[r²SCAN] Sr3YIrO6 [R-3c]: average electron effective mass = 1.40 m₀
[r²SCAN] PtNi2Hf2 [P4/mbm]: Hf 5d electron count per atom (filled states) = 3.1, normalized first moment of the occupied Hf 5d projected density of states about EF = -2.79 eV, Ni 3d electron count per atom (filled states) = 8.8, normalized first moment of the occupied Ni 3d projected density of states about EF = -2.32 eV, Pt 5d electron count per atom (filled states) = 8.9, normalized first moment of the occupied Pt 5d projected density of states about EF = -3.58 eV
[r²SCAN] PtCaSb [Pnma]: √⟨u²⟩ per Cartesian component for Ca at 298 K = 0.094 Å, √⟨u²⟩ per Cartesian component for Pt at 298 K = 0.091 Å, √⟨u²⟩ per Cartesian component for Sb at 298 K = 0.081 Å
[r²SCAN] alpha-Mg2P2O7 [P21/c]: second-order elastic constant C46 = -23.4 GPa
[r²SCAN] RuHg7Ag14Si6O28 [C2] (remark: the magnetic order is undecided): largest atom-resolved magnetic moment = 0.41 μ_B, magnetization = 0.01 T, spin polarization ratio at the Fermi energy (absolute value) = 2 %, energy gain of the FM state over the most stable alternative spin configuration = 0.0 meV per magnetic atom
[r2SCAN+rVV10] C5H5CuN3O5 [Pnma]: formation energy relative to the convex hull = 424 meV/atom, cohesive energy per atom = 4.68 eV per atom, mass per unit volume = 2.22 g/cm3
[r2SCAN shifted to the HSE06 gap] TaBa2RbO5 [Immm]: zero-frequency electronic refractive index = 1.93, high-frequency dielectric constant = 3.74, 589 nm refractive index = 1.98, birefringence Δn at long wavelengths = 0.063, birefringence at 589 nm = 0.068, Abbe no. = 33
[r2SCAN+D3(BJ)-ATM] Hf3C2F [P-3m1], on the lattice of Hf3C2N: D(E) averaged from about 0.2 eV below to about 0.2 eV above EF = 0.282 states/eV per atom
[r²SCAN] CrLa2O2Se2 [P-1], evaluated at temperature T = 300 K: median MFP of heat-carrying phonons = 14 nm, median group velocity of heat-carrying phonons = 2.2 km s⁻¹, median τph (heat carriers) = 6.5 ps
[HSE06] NiF3 [R-3], (10-11) surface, ending in half a plane of Ni over F, from the bulk band edges (remark: The electron affinity lies outside the usual range, so it may be wrong): surface electron affinity (EA) = 8.97 eV
[r2SCAN+rVV10 with HSE06 band edges] alpha-GeTe [R3m], Zr on Ge's site, in the growth that favours it most (remark: further charges may be stable): formation energy ΔEf with the Fermi level at the center of the bandgap = 2.00 eV
[r2SCAN with HSE06 band edges] Ge(111) covered by ScAs (remark: this method failed a lab check: a barrier's change between two nitrides or other such compounds on Si or Ge): electron Schottky barrier = 0.0846 eV, hole Schottky barrier = 0.568 eV
[PBEsol+D3(BJ)] Mg2C3 [Pnnm], (100) surface, 10.5 Å film: theoretical E_gap = 1.32 eV
[r²SCAN] Ga2Zn2Ba [I4/mmm]: unscreened Drude plasma energy = 5.80 eV, unscreened plasma energy (minimum over polarisation directions) = 4.57 eV, lowest plasmon excitation energy = 11.00 eV, Q_LSP (−ε′/ε″) at 633 nm = 0.80, solar absorptance of an opaque sample = 36 %, visible light transmittance of a 10 nm film = 32 %
[r²SCAN] Al2Ba3N4 [Pnna], evaluated at temperature T = 300 K: lattice thermal conductivity along the a axis = 1.8 W m⁻¹ K⁻¹, κL along b = 5.6 W m⁻¹ K⁻¹, κ_lat (c axis) = 1.7 W m⁻¹ K⁻¹
[r²SCAN] L12 MnZn3 [Pm-3m]: average linear thermal expansivity at T = 300 K = 19.8 ppm/°C, fully quasi-harmonic thermal expansion coefficient at 300 K = 22.0 ppm/°C, electronic thermal expansion coefficient αel = 0.1 ppm/°C, thermodynamic Gruneisen parameter (300 K) = 1.92, thermal pressure slope αV·KT at 300 K = 5.5 MPa/K, relative volume increase due to zero-point motion = 0.68 % of volume
[PBEsol] AlZnNi3Ge5 [Immm]: magnetization M = 0.00 μ_B/atom
[r2SCAN0] Sn5Ge8C [Cm], neutral germanium-on-tin antisite (Ge_Sn) (site 1 of 5), supercell of 42 atoms: theoretical maximum gap around the Fermi energy = 0.434 eV, theoretical electronic gap between occupied and empty levels = 0.434 eV
[PBEsol] BaLaKF6 [P3] (remark: doubtful): directionally averaged hole effective mass (harmonic mean) = 2.100 m₀
[PBEsol] PbTi2SnO6 [R3m]: directionally averaged hole effective mass (harmonic mean) = 0.588 m₀
[r²SCAN] Ni9MnNb2 [P4/mmm]: Nb–Ni nearest-neighbor distance = 2.50 Å, Mn–Ni nearest-neighbor distance = 2.54 Å, NN Ni–Ni separation = 2.54 Å
[HSE06] sillimanite (Al2SiO5), arsenic-on-aluminum substitution (As_Al) (6-fold site), 1 of 8 replaced: theoretical maximum gap around the Fermi energy = 4.640 eV, theoretical electronic gap between occupied and empty levels = 4.640 eV; vs lab value: undoped Al2SiO5 (Pnma): band gap = 9.1 eV (single crystal, XPS valence edge plus core-level electron energy loss onset)
[r²SCAN] FeCu4La4BaO13 [P4/m]: magnetization M = 0.00 μ_B/atom
[r2SCAN+rVV10] TaS4At [P-1]: DOS at EF with SOC = 0.04 per eV per atom
[r2SCAN+rVV10] tetragonal AgGaSe2(101)/tetragonal AgAlSe2(101) interface (remark: not checked against measurements): Ev(AgGaSe2) - Ev(AgAlSe2) = 0.25 eV, Ec(AgGaSe2) - Ec(AgAlSe2) = -0.70 eV
[vdW-DF-cx] Al2Ga5As5Sb2 [R3m] (remark: doubtful: it includes the strain energy of another functional's geometry): formation energy from the elements = -0.27 eV per atom
[Boltzmann equation in r2SCAN+rVV10] Mg3TeSe2 [Cc]: ratio of coherence conductivity κc to total lattice thermal conductivity κL at 300 K (BTE with the r2SCAN functional) = 1.19 %, ratio of largest to smallest principal lattice thermal conductivity at 300 K from the phonon Boltzmann equation at the r²SCAN level = 1.17, lattice thermal conductivity along the least conductive direction at 300 K (dispersion-corrected r2SCAN) = 8.80 W m⁻¹ K⁻¹, average phonon linewidth-to-frequency ratio at 300 K from the Boltzmann transport equation with r2SCAN = 0.71 %, r2SCAN BTE lattice thermal conductivity at 300 K, averaged over x, y and z = 9.67 W m⁻¹ K⁻¹
[HSE06] CoSc6Se5 [C2/m]: theoretical direct gap Eg^dir = 0.40 eV
[r²SCAN] Cm2Zr2O7 [Fd-3m]: formation energy from the elements = -3.66 eV per atom
[vdW-DF-cx] MoIn2S2 [P63/mmc]: mass per unit volume = 6.03 g/cm3, decomposition energy ΔEd (compound minus competing phases) = 62 meV/atom, Fermi-level density of states = 0.28 per eV per atom
[PBEsol+DMFT] Ta3VMn4Co8 [Pm-3m], +1.5% biaxial strain in the (111) plane: largest long-lived d-shell local moment in the paramagnetic state = 3.457 μ_B, maximum equal-time d-shell moment = 3.633 μ_B
[r²SCAN] RuY2O6 [P21/c], evaluated at temperature T = 300 K: median MFP of heat-carrying phonons = 34 nm, median group velocity of heat-carrying phonons = 2.7 km s⁻¹, median τph (heat carriers) = 9.9 ps